WNi₄Al₃ (No. 139), -1% strain applied along the [001] axis / hybrid DFT (HSE06) / calculated band gap: 0.00 eV
NiAuSn (No. 139) / HISS+SOC / calculated band gap: 0.00 eV
AgTiPS₅ (No. 2) / hybrid DFT (HSE06) / calculated band gap: 1.64 eV
LaNbO₄ (No. 141) / DFT (r2SCAN) / calculated band gap: 4.70 eV; vs lab value: LaNbO4 (monoclinic fergusonite, C2/c): band gap 4.35 eV (powder, UV-vis diffuse reflectance)
rhombohedral SnTe / hybrid DFT (HSE06) / calculated band gap: 0.34 eV; vs lab value: SnTe (rock salt, Fm-3m): band gap 0.18 eV
Rb₂Ca₇ (No. 164) / r2SCAN+rVV10 / calculated band gap: 0.00 eV
KBa₂F₆ (No. 71) / hybrid DFT (HSE06) / calculated band gap: 0.00 eV
Hf2Ti2SSe7 (P3m1) / vdW-DF3-opt2 / calculated band gap: 0.00 eV
Mn2P3O10 (P-1) / hybrid DFT (HSE06) / calculated band gap: 2.52 eV
HgTe (P3221) / GW (G₀W₀@r2SCAN) / calculated band gap: 0.97 eV; vs lab value: HgTe (phase not stated): band gap 0.0 eV (zero-gap material)
Ba₂Ag₅CmS₆ (No. 12) / hybrid DFT (HSE06) / calculated band gap: 2.27 eV
Ti₅Ta₂Mo₅ (No. 12) / DFT (r2SCAN) / calculated band gap: 0.00 eV